Computed values

BaW2TeO9 [P2_1, #4] by HSE06 → calculated band gap 4.61 eV
MnAg2AuS4 [I-42m, #121] by PBEsol+DMFT → calculated band gap 0.00 eV
Cs2AgBiCl6 double perovskite by r²SCAN → calculated band gap 2.21 eV [experiment: band gap = 2.77 eV (cubic double perovskite, powder, optical absorption)]
BaLa2In2Se7 [Pbam, #55], at the r2SCAN+rVV10 geometry by DD-r2SCANH with spin-orbit coupling → calculated band gap 1.76 eV
CoAg6 [R-3m, #166] by vdW-DF2 → calculated band gap 0.00 eV
NaHgAs [Pnma] by r2SCAN+rVV10 → calculated band gap 0.00 eV
Hg3ZnSeTe3 [Cm, #8] by r²SCAN → calculated band gap 0.00 eV
Sr2Ge4Sb3As [Cm, #8], same cell size and shape as Sr2Sn4Sb3As by LDA (remark: doubtful: the gap is so narrow that the bands may be crossed or inverted) → calculated band gap 0.04 eV
Nb2SeS [Pmm2, #25] by HSE06 → calculated band gap 0.00 eV
BaSr2Ge3O9 [P-1, #2] by r²SCAN → calculated band gap 4.00 eV
Ta4SeS [P4mm, #99] by HSE06 → calculated band gap 0.00 eV
Y5Pb2O12 [C2/m, #12] by WC → calculated band gap 0.00 eV